Reported measurements

Experiments find that C7H7N3O2S (P-1, 40 atoms per cell, 294 K, diffraction) has a unit cell volume of 444.6 Å³. Experiment gives U2N2Bi ((Na,Bi)2O2Cl type, I4/mmm, Z = 2) a unit cell volume of 193.7 Å³. Experiments find that BaLaI4 (C2/c, 24 atoms per cell, diffraction) has a unit cell volume of 977.1 Å³. Experiment gives NaF (fcc, Fm-3m, Z = 4, 298 K) a unit cell volume of 98.83 Å³. Experiments find that ZrOsP (P-62m, Z = 3, powder X-ray diffraction) has a unit cell volume of 138.9 Å³. Experiment gives Cs2MoP2O9 (Pbca, 112 atoms per cell, 296 K, diffraction) a unit cell volume of 1992 Å³. Experiments find that SrAl12O19 (P63/mmc, Z = 2) has a unit cell volume of 590.8 Å³. Experiments find that Te (P3121, 3 atoms per cell, 298 K) has a unit cell volume of 101.4 Å³. Experiment gives W (β, A15, Pm-3n, 8 atoms per cell, 293 K) a unit cell volume of 128.7 Å³. Experiment gives Hg2AsCl2 (C2/m, 40 atoms per cell, diffraction) a unit cell volume of 1007 Å³. Experiments find that Sr2FeMoO6 (double perovskite, tetragonal I4/m, I4/m, Z = 2, polycrystal, 298 K, 78.07% Fe/Mo order, XRD Rietveld) has a unit cell volume of 245.2 Å³. Experiments find that K2VCuSe4 (Fddd, 64 atoms per cell, 293 K, X-ray diffraction) has a unit cell volume of 1753 Å³. Experiments find that Ho3SbO3 (C2/m, Z = 4, 293 K, diffraction) has a unit cell volume of 511.9 Å³. Experiment gives CdSe (P63mc, 4 atoms per cell, diffraction) a unit cell volume of 112.2 Å³. Experiment gives Y4Zr3O12 (alloy, R-3, hexagonal axes, 57 atoms per cell, neutron diffraction) a unit cell volume of 746.2 Å³. Experiment gives Ca3PCl3 (Pm-3m, 7 atoms per cell, diffraction) a unit cell volume of 183.5 Å³. Experiments find that Zr2H16SN3O6F9 (C2/m, 148 atoms per cell, diffraction) has a unit cell volume of 1338 Å³. Experiments find that CuC5O2N3H5Cl (P21/c, Z = 4, 100 K, diffraction) has a unit cell volume of 758.8 Å³. Experiment gives La2Zr2O7 (Fd-3m, Z = 8, diffraction) a unit cell volume of 1262 Å³. Experiments find that MgPo (NiAs type, P63/mmc, Z = 2, 298 K) has a unit cell volume of 115.7 Å³. Experiment gives CoPtF6 (R-3, hexagonal axes, Z = 3, diffraction) a unit cell volume of 299 Å³. Experiments find that K2UF6 (β1, hexagonal, P-62m, Z = 1, X-ray diffraction) has a unit cell volume of 139.3 Å³. Experiment gives SrMnV2Ag2O8 (C2/c, 56 atoms per cell, diffraction) a unit cell volume of 753.3 Å³. Experiments find that MnI2 (hexagonal, P-3m1, 3 atoms per cell) has a unit cell volume of 102.8 Å³.